DFT results

Formula; Symmetry; observed; Method; Remark; Result
BiGeTe3; C2/m; -; r2SCAN+rVV10; -; "vibrational entropy (50 K) 54.5 J/(mol K); vibrational entropy (100 K) 120.0 J/(mol K); vibrational entropy (200 K) 200.0 J/(mol K); vibrational entropy (298 K) 248.5 J/(mol K); vibrational entropy (600 K) 334.5 J/(mol K); vibrational entropy (1000 K) 398.5 J/(mol K)"
Pd4SO3; I-42m; -; PBEsol+DMFT; -; electronic heat capacity coefficient γ 2.696 mJ/(mol K²)
Ag2TiV2Te6; C2/m; -; r2SCAN+rVV10; -; "energy above hull 106 meV/atom; cohesive energy 3.70 eV/atom; states at Fermi level 0.23 per eV per atom; unenhanced Sommerfeld coefficient 6.1 mJ/(mol K²); density 6.67 g/cm³; formation energy with spin-orbit coupling -0.411 eV/atom"
BaPd6Ge4; P-6m2; -; r²SCAN; -; "energy above hull 33 meV/atom; cohesive energy 4.41 eV/atom; states at Fermi level 0.39 per eV per atom; unenhanced Sommerfeld coefficient 10.2 mJ/(mol K²); density 9.30 g/cm³"
HfFeH; Pmma; -; PBEsol+DMFT; -; electronic heat capacity coefficient γ 11.436 mJ/(mol K²)
MgAu4Ga; Cmmm; -; r²SCAN; -; "energy above hull 58 meV/atom; cohesive energy 3.33 eV/atom; states at Fermi level 0.27 per eV per atom; unenhanced Sommerfeld coefficient 3.72 mJ/(mol K²); density 14.23 g/cm³; formation energy with spin-orbit coupling -0.290 eV/atom"
MgGePN; I212121; -; GGA-PBEsol; -; "mean linear thermal expansion coefficient at 300 K 4.319 10⁻⁶/K; mean Grüneisen parameter at 300 K 0.530; heat capacity at constant pressure at 300 K 81.16 J/(mol K); entropy at 298.15 K 86.28 J/(mol K)"
Co3Pd; Immm; -; PBEsol+DMFT; -; electronic heat capacity coefficient γ 146.24 mJ/(mol K²)
La3CBi; Pnma; -; r2SCAN+rVV10; -; "energy above hull 0.0 meV/atom; cohesive energy 5.26 eV/atom; states at Fermi level 0.35 per eV per atom; unenhanced Sommerfeld coefficient 4.15 mJ/(mol K²); density 7.52 g/cm³; formation energy with spin-orbit coupling -0.666 eV/atom"
InGaVF6; P312; -; r2SCAN+U; -; "isochoric heat capacity (50 K) 53.1 J/(mol K); isochoric heat capacity (100 K) 99.9 J/(mol K); isochoric heat capacity (200 K) 163.8 J/(mol K); isochoric heat capacity (298 K) 191.7 J/(mol K); isochoric heat capacity (600 K) 215.1 J/(mol K); isochoric heat capacity (1000 K) 221.4 J/(mol K)"
ScZr2Pd9; P4/mmm; -; r²SCAN; -; "energy above hull 0.0 meV/atom; cohesive energy 5.23 eV/atom; states at Fermi level 0.11 per eV per atom; unenhanced Sommerfeld coefficient 3.2 mJ/(mol K²); density 10.34 g/cm³"
SrEuNbVO6; P1; -; r2SCAN+U; -; "energy above hull 4 meV/atom; states at Fermi level 0.42 per eV per atom; unenhanced Sommerfeld coefficient 9.9 mJ/(mol K²); density 6.43 g/cm³"
NaFeVTe3; P21/m; -; r²SCAN; -; "energy above hull 26 meV/atom; cohesive energy 3.42 eV/atom; states at Fermi level 0.30 per eV per atom; unenhanced Sommerfeld coefficient 4.32 mJ/(mol K²); density 5.48 g/cm³; formation energy with spin-orbit coupling -0.546 eV/atom"
Ba2Sr2Zn; I4/mmm; -; r²SCAN; -; "energy above hull 7 meV/atom; cohesive energy 1.91 eV/atom; states at Fermi level 0.85 per eV per atom; unenhanced Sommerfeld coefficient 10.00 mJ/(mol K²); density 3.48 g/cm³"
rutile hafnium(IV) oxide (HfO2); -; HfO2 (P21/c): heat capacity = 60.3 J/(mol K) (298.15 K, evaluated compilation); r2SCAN, quasi-harmonic to first order, at constant pressure, with the electrons' part, if any; -; heat capacity at constant pressure at 300 K by r2SCAN 58.2 J/(mol K)
WMoF6; R-3; -; r2SCAN+U; -; "isochoric heat capacity (50 K) 37.6 J/(mol K); isochoric heat capacity (100 K) 86.4 J/(mol K); isochoric heat capacity (200 K) 141.6 J/(mol K); isochoric heat capacity (298 K) 167.2 J/(mol K); isochoric heat capacity (600 K) 189.6 J/(mol K); isochoric heat capacity (1000 K) 196.0 J/(mol K)"
YZrTe3; P21/m; -; r2SCAN+rVV10; -; "energy above hull 95 meV/atom; cohesive energy 4.85 eV/atom; states at Fermi level 0.13 per eV per atom; unenhanced Sommerfeld coefficient 1.50 mJ/(mol K²); density 6.31 g/cm³; formation energy with spin-orbit coupling -1.279 eV/atom"
non-crystalline SiO2–La2O3–P2O5 (66.7 mol% SiO2, 26 mol% La2O3, 7.3 mol% P2O5); -; -; r2SCAN+rVV10; a learned potential made the glass; "vibrational entropy at 300 K 2.23 k_B per atom; zero-point energy 86.2 meV/atom"
Ni3RhPt4; I4/mmm; -; r²SCAN; -; "energy above hull 17 meV/atom; cohesive energy 5.36 eV/atom; states at Fermi level 1.16 per eV per atom; unenhanced Sommerfeld coefficient 21.84 mJ/(mol K²); density 16.25 g/cm³; formation energy with spin-orbit coupling -0.092 eV/atom"
SrZnMn(PO4)2; P-1; -; r2SCAN+U; -; "vibrational entropy (50 K) 18 J/(mol K); vibrational entropy (100 K) 68 J/(mol K); vibrational entropy (200 K) 165 J/(mol K); vibrational entropy (298 K) 246 J/(mol K); vibrational entropy (600 K) 426 J/(mol K); vibrational entropy (1000 K) 578 J/(mol K)"
Y3Pd4Al7; C2/m; -; r²SCAN; -; "energy above hull 30 meV/atom; cohesive energy 4.69 eV/atom; states at Fermi level 0.47 per eV per atom; unenhanced Sommerfeld coefficient 15.5 mJ/(mol K²); density 5.71 g/cm³"
La6CoNiSn2; I4/mmm; -; r²SCAN; -; "energy above hull 53 meV/atom; cohesive energy 4.43 eV/atom; states at Fermi level 0.49 per eV per atom; unenhanced Sommerfeld coefficient 11.6 mJ/(mol K²); density 6.48 g/cm³; formation energy with spin-orbit coupling -0.477 eV/atom"
Cu7In3 with Fe on 6 of 28 Cu sites; -; -; r²SCAN; -; "volume change on forming from the elements -8.56 %; heat of formation 0.0136 eV/atom; energy above competing phases 0.044 eV/atom"
Zr2NbIr; P4/mmm; -; r²SCAN; -; "energy above hull 125 meV/atom; cohesive energy 6.68 eV/atom; states at Fermi level 1.17 per eV per atom; unenhanced Sommerfeld coefficient 11.08 mJ/(mol K²); density 10.44 g/cm³; formation energy with spin-orbit coupling -0.449 eV/atom"
PtSn with 2 of 10 Pt atoms replaced by Ni; -; -; r²SCAN; -; "volume change on forming from the elements -6.04 %; heat of formation -0.594 eV/atom; energy above competing phases -0.0034 eV/atom"
MnFe5Ge3; P-31m; -; r²SCAN; -; "energy above hull 106 meV/atom; cohesive energy 4.23 eV/atom; states at Fermi level 0.60 per eV per atom; unenhanced Sommerfeld coefficient 12.78 mJ/(mol K²); density 8.10 g/cm³"
TaNb2WTe8; P-6m2; -; PBEsol+DMFT; -; electronic heat capacity coefficient γ 28.04 mJ/(mol K²)
ScNi; R-3m; -; GGA-PBEsol; -; "mean linear thermal expansion coefficient at 300 K 12.05 10⁻⁶/K; mean Grüneisen parameter at 300 K 1.649; heat capacity at constant pressure at 300 K 49.00 J/(mol K); entropy at 298.15 K 69.40 J/(mol K)"
La5Pd2O12; C2/m; -; r²SCAN; -; "vibrational entropy (50 K) 30 J/(mol K); vibrational entropy (100 K) 108 J/(mol K); vibrational entropy (200 K) 279 J/(mol K); vibrational entropy (298 K) 422 J/(mol K); vibrational entropy (600 K) 718 J/(mol K); vibrational entropy (1000 K) 954 J/(mol K)"
La2CeAu2Zn2Si4; Immm; -; r²SCAN; -; "energy above hull 1 meV/atom; cohesive energy 4.42 eV/atom; states at Fermi level 0.40 per eV per atom; unenhanced Sommerfeld coefficient 10.4 mJ/(mol K²); density 7.62 g/cm³; formation energy with spin-orbit coupling -0.779 eV/atom"
Sr2NiPt3Si4; P-4m2; -; PBEsol+DMFT; -; electronic heat capacity coefficient γ 12.12 mJ/(mol K²)
Mg2Y; I4/mmm; -; r²SCAN; -; "lowest optical phonon at the zone centre (negative if imaginary) 160.9 cm⁻¹; mean linear thermal expansion coefficient at 300 K 15.35 10⁻⁶/K; mean Grüneisen parameter at 300 K 1.230; heat capacity at constant pressure at 300 K 73.86 J/(mol K); entropy at 298.15 K 105.54 J/(mol K)"